Computed values

Measurements on Ca4Bi6O13 (Amm2) find a band gap of 2.82 eV (powder, diffuse reflectance). Ca₄Bi₆O₁₃ (calcium bismuth oxide) (Amm2) was studied in r2SCAN, where its calculated band gap equals 2.3 eV.
AgCuGa2Te3S (Cm) (+3% biaxial strain in the (001) plane, other dimensions held) was studied in PBEsol, where its lowest optical phonon at the zone centre (negative if imaginary) equals 48.49 cm⁻¹.
Bi₂Co₂O₇ (bismuth cobalt oxide) (Fd-3m) was studied in r2SCAN+U, where its bulk modulus equals 198 GPa.
ordered ZnTe₀.₂₅Se₀.₅S₀.₂₅ (I-42m) was studied in r2SCAN + SOC, where its undoped Seebeck coefficient (900 K) equals -698 μV/K.
Within r2SCAN, Li2SrZn2Ge2 (R-3m) is found to have a plasma frequency of 2.71 eV, a rms Fermi velocity of 5.19 ×10⁵ m/s, a resistivity times mean free path of 36.8 ×10⁻¹⁶ Ω m², a lowest plasma frequency of 2.04 eV, a highest plasma frequency of 2.98 eV and a resistivity times mean free path along best axis of 31.4 ×10⁻¹⁶ Ω m².
Hf₂ZrC₂ (hafnium zirconium carbide) (R-3m) was studied in the Boltzmann equation for a metal (r2SCAN, scaled by Ziman's formula, with PBEsol's spin-orbit correction), where its phonon-limited resistivity at 77 K by Ziman's formula equals 3.72 μΩ cm.
Within PBEsol, ZnZrNi₂ intermetallic (P4/mmm) (on the lattice of MgZrNi2) is found to have a lowest optical phonon at the zone centre (negative if imaginary) of 111.3 cm⁻¹.
Within r2SCAN+rVV10, C₉H₁₈N₂O₃S (P2₁) is found to have a mean electron effective mass of 20.00 electron masses.